Q: What does r2SCAN give for NbVIr6 (P-6m2)?
A: The volume is 14.3 Å³/atom.

Task: estimate the MACE-MPA-0 (machine-learned potential) result for In1 Pd7 (I4/mmm, no. 139) (under 2.5 GPa pressure).
Answer: volume 15.7 Å³/atom

Task: estimate the r2SCAN result for Cu3 La4 Ru1 (Pmm2, no. 25).
Answer: volume 24.7 Å³/atom

Q: What does r2SCAN+rVV10 give for K2 Ni2 Se5 (C2/c, no. 15)?
A: The volume is 23.8 Å³/atom.

Task: estimate the r2SCAN result for Cr4 Ni1 Se8 Zn1 (F-43m, no. 216).
Answer: volume 20.5 Å³/atom

As measured, unstrained InSb (F-43m) has a volume of 33.98 Å³/atom (diffraction).
Q: What does PET-MAD-S 1.6 (machine-learned potential) give for wurtzite InSb (uniaxially strained by +2.4% along [0001])?
A: The volume is 35.4 Å³/atom.

Task: estimate the PET-OMat-S (machine-learned potential) result for Cd2 Hg2 Pb1 Se5 (I-4m2, no. 119).
Answer: volume 32.3 Å³/atom

Task: estimate the r2SCAN+D3(BJ) result for C1 S2 (Pa-3, no. 205).
Answer: volume 26.3 Å³/atom

Task: estimate the r2SCAN+rVV10 result for Cl1 I2 Na3 (Immm, no. 71).
Answer: volume 29.1 Å³/atom

Q: What does vdW-DF-cx give for Sr2AsBr (R-3m) (+1.2% biaxial strain in the (0001) plane)?
A: The volume is 32.6 Å³/atom.

Task: estimate the HSE06 result for CaZrRhAl (F-43m).
Answer: volume 18.2 Å³/atom

Q: What does r2SCAN give for Al1 O1 Y1 (P4/nmm, no. 129)?
A: The volume is 19.5 Å³/atom.